DFT results

cubic cobalt diselenide
functional: PBEsol+DMFT at 600 K with a fixed double counting, paramagnetic
band gap of the paramagnetic state from DMFT: 0.0 eV
effective mass enhancement from dynamical mean-field theory: 2.5
DMFT electronic specific heat coefficient per formula unit: 17.3 mJ/(mol K²)
largest unscreened (instantaneous) local moment along one axis within DMFT: 1.52 μ_B
largest dynamically screened local magnetic moment along a single axis in the paramagnetic phase (DMFT): 0.7 μ_B
experiment: band gap = 0 eV (pyrite, a metal, no gap), Sommerfeld coefficient = 18 mJ/(mol K²) (pyrite, single crystal)

Al$_{2}$ZnGeN$_{4}$ (I$\bar{4}$), element: Ge
functional: r2SCAN+rVV10, harmonic, at constant volume
harmonic heat capacity C$_{V}$ at 298 K (r2SCAN): 128.8 J/(mol K)

NaCl-type sodium hydride (NaH)
functional: DFT (PBE)
remark: doubtful
orientation-averaged linear thermal expansion coefficient α$_{L}$(300 K): 37.32 ppm/K
average Grüneisen parameter at 300 K: 1.285
heat capacity C$_{p}$ at 300 K: 36.12 J/(mol K)
entropy at 298.15 K: 39.00 J/(mol K)
experiment: linear thermal expansion coefficient = 64 10⁻⁶/K (300 to 673 K), heat capacity = 36.39 J/(mol K) (298 K), standard entropy = 40 J/(mol K) (298.15 K, evaluated compilation)

NaCl-type rubidium bromide (RbBr)
functional: PET-OMAD-S (machine-learned potential)
orientation-averaged linear thermal expansion coefficient α$_{L}$(300 K): 43.26 ppm/K
average Grüneisen parameter at 300 K: 1.660
heat capacity C$_{p}$ at 300 K: 52.60 J/(mol K)
entropy at 298.15 K: 108.74 J/(mol K)
experiment: linear thermal expansion coefficient = 36.98 10⁻⁶/K (rock-salt, single crystal, 270 K, interferometry), Grüneisen parameter = 1.43 (NaCl structure, 298 K, thermodynamic), heat capacity = 52.8 J/(mol K) (fcc, 298 K), standard entropy = 110 J/(mol K) (298.15 K, evaluated compilation)

cubic BaF2 (Fm-3m)
functional: DFT-LDA
wavenumber of the lowest-lying optical phonon at the Brillouin zone centre (negative if imaginary): 201.8 cm⁻¹
orientation-averaged linear thermal expansion coefficient α$_{L}$(300 K): 15.05 ppm/K
average Grüneisen parameter at 300 K: 1.578
heat capacity C$_{p}$ at 300 K: 70.56 J/(mol K)
entropy at 298.15 K: 91.23 J/(mol K)
experiment: Grüneisen parameter = 1.61 (from thermal expansion, bulk modulus and specific heat, thermoelastic data), heat capacity = 71.1 J/(mol K) (300.7 K), standard entropy = 96.39 J/(mol K) (298.15 K, evaluated compilation)

Hg$_{2}$NaO$_{2}$I (P6$_{2}$22)
functional: PBEsol, quasi-harmonic to first order, at constant pressure
C$_{p}$ at 300 K (PBEsol): 136.8 J/(mol K)

purple plague (gold dialuminide) (AuAl2) (Fm$\bar{3}$m)
functional: DFT (PBEsol)
wavenumber of the lowest-lying optical phonon at the Brillouin zone centre (negative if imaginary): 229.6 cm⁻¹
orientation-averaged linear thermal expansion coefficient α$_{L}$(300 K): 10.18 ppm/K
average Grüneisen parameter at 300 K: 1.660
heat capacity C$_{p}$ at 300 K: 70.05 J/(mol K)
entropy at 298.15 K: 90.42 J/(mol K)

UNa$_{2}$F$_{6}$ (P$\bar{3}$)
functional: PET-OMat, harmonic (on a structure that the potential relaxed and DFT didn't)
ω$_{upper}$/ω$_{lower}$ of the lowest phonon gap (MLIP, 1 if none): 1
zero-point energy from a machine-learned potential: 39.4 meV per atom
vibrational entropy at 298 K by a learned potential: 262.8 J/(mol K)
harmonic phonon heat capacity at 298 K calculated with a machine-learned potential: 202.5 J/(mol K)

GaBP$_{2}$ (R3m)
functional: DFT (PBEsol)
entropy at 298.15 K: 73.44 J/(mol K)

InHg$_{4}$Cu$_{3}$Pd$_{2}$ (P4/mmm)
functional: a learned potential, quasi-harmonic to first order, at constant pressure, on a structure that the potential relaxed and DFT didn't
constant-pressure heat capacity at 300 K from a machine-learning potential: 257 J/(mol K)

diamond cubic Si (Fd-3m), at 6 GPa
functional: DFT (PBEsol)
average Grüneisen parameter at 300 K: 0.086
heat capacity C$_{p}$ at 300 K: 19.46 J/(mol K)
entropy at 298.15 K: 19.36 J/(mol K)
experiment: Si (Fd-3m) at ambient pressure: Grüneisen parameter = 0.466 (295 K, from compiled thermal expansion), heat capacity = 19.7 J/(mol K) (298 K); Si (cubic, Fd-3m) at ambient pressure: standard entropy = 4.5 cal/(mol K)

Zn$_{3}$Ag (P6$_{3}$/mmc)
functional: PET-OMAD, quasi-harmonic to first order, at constant pressure (on a structure that the potential relaxed and DFT didn't)
constant-pressure heat capacity at 300 K from a machine-learning potential: 96.8 J/(mol K)

calcium monoaluminate (CaAl$_{2}$O$_{4}$) (P2$_{1}$/c)
functional: a learned potential, harmonic, on a structure that the potential relaxed and DFT didn't
zero-point energy from a machine-learned potential: 83.2 meV per atom
vibrational entropy at 298 K by a learned potential: 110.6 J/(mol K)
experiment: standard entropy = 114 J/(mol K) (298 K)

D022 titanium trialuminide (TiAl3) (I4/mmm), under 1.5 GPa pressure
functional: DFT (PBEsol)
entropy at 298.15 K: 87.72 J/(mol K)
experiment: TiAl3 (γ, I4/mmm) at ambient pressure: standard entropy = 94.6 J/(mol K) (298 K)

magnesium monoxide (MgO) (Fm$\bar{3}$m), under 3 GPa pressure
functional: DFT (PBE)
orientation-averaged linear thermal expansion coefficient α$_{L}$(300 K): 10.34 ppm/K
average Grüneisen parameter at 300 K: 1.563
heat capacity C$_{p}$ at 300 K: 37.62 J/(mol K)
entropy at 298.15 K: 27.42 J/(mol K)
experiment: MgO (Fm-3m) at ambient pressure: linear thermal expansion coefficient = 13.5 10⁻⁶/K (average), Grüneisen parameter = 1.55 (thermodynamic, from αK_T/ρC_V), standard entropy = 26.95 J/(mol K) (298 K, microcrystal); MgO (periclase, Fm-3m) at ambient pressure: heat capacity = 37.2 J/(mol K) (298 K)

MoLi$_{4}$O$_{5}$ (P$\bar{1}$)
functional: r2SCAN, harmonic
ω$_{upper}$/ω$_{lower}$ of the lowest phonon gap (r2SCAN, 1 if none): 1
ZPVE (r²SCAN): 72.6 meV per atom
phonon entropy at 298 K calculated with r2SCAN: 159 J/(mol K)

OsRuSi$_{2}$ (Fm$\bar{3}$m), element: Ru
functional: PBEsol, harmonic
ω$_{upper}$/ω$_{lower}$ for the first phonon band gap (PBEsol, 1 if none): 1.11
harmonic ZPVE at the GGA-PBEsol level: 45.2 meV per atom
harmonic lattice entropy at 298 K from PBEsol phonons: 98.4 J/(mol K)
PBEsol ruthenium phonon band center: 201 cm⁻¹
PBEsol average force constant of ruthenium: 257 N/m
one-dimensional root mean square displacement of ruthenium atoms at 0 K (PBEsol): 0.0304 Å

WTa$_{2}$B$_{2}$ (P4/mbm)
functional: PET-OMAD, quasi-harmonic to first order, at constant pressure (on a structure that the potential relaxed and DFT didn't)
constant-pressure heat capacity at 300 K from a machine-learning potential: 101.0 J/(mol K)

RhTcSrSi$_{2}$ (P4/nmm)
functional: a learned potential, harmonic, on a structure that the potential relaxed and DFT didn't
ω$_{upper}$/ω$_{lower}$ of the lowest phonon gap (MLIP, 1 if none): 1.34
zero-point energy from a machine-learned potential: 40.6 meV per atom
vibrational entropy at 298 K by a learned potential: 142.0 J/(mol K)

Ca2PI (R-3m)
functional: PET-OMAD-S (machine-learned potential)
wavenumber of the lowest-lying optical phonon at the Brillouin zone centre (negative if imaginary): 68.02 cm⁻¹
orientation-averaged linear thermal expansion coefficient α$_{L}$(300 K): 23.26 ppm/K
in-plane (⊥ c) coefficient of linear thermal expansion at 300 K: 10.19 ppm/K
α$_{c}$ at 300 K: 49.38 ppm/K
average Grüneisen parameter at 300 K: 1.695
heat capacity C$_{p}$ at 300 K: 97.80 J/(mol K)

hcp Re (P63/mmc), at 8 GPa
functional: PET-OMAD-S (machine-learned potential)
wavenumber of the lowest-lying optical phonon at the Brillouin zone centre (negative if imaginary): 120.2 cm⁻¹
orientation-averaged linear thermal expansion coefficient α$_{L}$(300 K): 8.661 ppm/K
in-plane (⊥ c) coefficient of linear thermal expansion at 300 K: 8.550 ppm/K
α$_{c}$ at 300 K: 8.885 ppm/K
average Grüneisen parameter at 300 K: 3.373
heat capacity C$_{p}$ at 300 K: 24.61 J/(mol K)
experiment: Re (P63/mmc) at ambient pressure: linear thermal expansion coefficient = 6.25 10⁻⁶/K (along c, 293 to 1200 K), Grüneisen parameter = 2.44; Re (hcp (A3), P63/mmc) at ambient pressure: linear thermal expansion coefficient = 6.7 10⁻⁶/K (in the basal plane, 293 to 773 K); Re (hcp, P63/mmc) at ambient pressure: heat capacity = 25.7 J/(mol K) (293 K); Re (hexagonal, P63/mmc) at ambient pressure: linear thermal expansion coefficient = 6.6 10⁻⁶/K

hexagonal lithium iodate (LiIO3)
functional: DFT (PBEsol)
entropy at 298.15 K: 107.55 J/(mol K)

SrTiN2 (P4/nmm)
functional: PBEsol, quasi-harmonic to first order, at constant pressure
C$_{p}$ at 300 K (PBEsol): 78.4 J/(mol K)

Sr (Fm-3m)
functional: DFT (PBEsol)
orientation-averaged linear thermal expansion coefficient α$_{L}$(300 K): 22.70 ppm/K
average Grüneisen parameter at 300 K: 1.074
heat capacity C$_{p}$ at 300 K: 25.22 J/(mol K)
entropy at 298.15 K: 52.88 J/(mol K)
experiment: linear thermal expansion coefficient = 22.5 10⁻⁶/K (298 K, CRC Handbook value), Grüneisen parameter = 0.93, heat capacity = 25.1 J/(mol K) (298 K), standard entropy = 52.3 J/(mol K) (α, 298 K)

fluorite cadmium difluoride (CdF2)
functional: DFT (PBEsol)
orientation-averaged linear thermal expansion coefficient α$_{L}$(300 K): 17.45 ppm/K
average Grüneisen parameter at 300 K: 2.025
heat capacity C$_{p}$ at 300 K: 69.36 J/(mol K)
entropy at 298.15 K: 82.74 J/(mol K)
experiment: linear thermal expansion coefficient = 21.3 10⁻⁶/K (295 K, X-ray diffraction), Grüneisen parameter = 2.45, heat capacity = 66.99 J/(mol K) (fluorite, 295 K), standard entropy = 77.4 J/(mol K) (single crystal, 298 K)

Sn$_{3}$Mg$_{4}$Sr (P4/mmm), element: Sr
functional: a learned potential, harmonic, at constant volume, on a structure that the potential relaxed and DFT didn't
harmonic phonon heat capacity at 298 K calculated with a machine-learned potential: 189.6 J/(mol K)

MgCa$_{3}$Ge$_{5}$O$_{14}$ (P321)
functional: a learned potential, harmonic, on a structure that the potential relaxed and DFT didn't
ω$_{upper}$/ω$_{lower}$ of the lowest phonon gap (MLIP, 1 if none): 1.06
zero-point energy from a machine-learned potential: 74.5 meV per atom
vibrational entropy at 298 K by a learned potential: 421 J/(mol K)

Cs2BaOsO6 (Fm-3m)
functional: PET-MAD, harmonic (on a structure that the potential relaxed and DFT didn't)
ω$_{upper}$/ω$_{lower}$ of the lowest phonon gap (MLIP, 1 if none): 1.58
zero-point energy from a machine-learned potential: 50.2 meV per atom
vibrational entropy at 298 K by a learned potential: 299 J/(mol K)
harmonic phonon heat capacity at 298 K calculated with a machine-learned potential: 207 J/(mol K)
MLIP frequency of the octahedral tilting mode (imaginary modes shown as negative): 107 cm⁻¹

Zn$_{3}$BeS$_{4}$ (P$\bar{4}$3m)
functional: DFT (PBEsol)
one-third of the trace of the high-frequency dielectric tensor: 5.888
orientation-averaged linear thermal expansion coefficient α$_{L}$(300 K): 6.567 ppm/K
average Grüneisen parameter at 300 K: 0.819
heat capacity C$_{p}$ at 300 K: 173.04 J/(mol K)
entropy at 298.15 K: 205.76 J/(mol K)
static refractive index n(0) averaged over directions: 2.426

PdHf$_{2}$H$_{2}$ (I4/mmm), element: H
functional: PET-MAD, harmonic (on a structure that the potential relaxed and DFT didn't)
ω$_{upper}$/ω$_{lower}$ of the lowest phonon gap (MLIP, 1 if none): 6
zero-point energy from a machine-learned potential: 88.7 meV per atom
vibrational entropy at 298 K by a learned potential: 133.5 J/(mol K)
harmonic phonon heat capacity at 298 K calculated with a machine-learned potential: 82.0 J/(mol K)
average vibrational frequency of H from a machine-learning potential: 1032 cm⁻¹

LiBeBr3 (C2/c)
functional: PBEsol, harmonic, at constant volume
isochoric heat capacity at T = 298 K from harmonic lattice dynamics (DFT-PBEsol): 112.5 J/(mol K)

Pb$_{3}$GeS$_{4}$ (P2$_{1}$3)
functional: a learned potential, harmonic, at constant volume, on a structure that the potential relaxed and DFT didn't
harmonic phonon heat capacity at 298 K calculated with a machine-learned potential: 188.8 J/(mol K)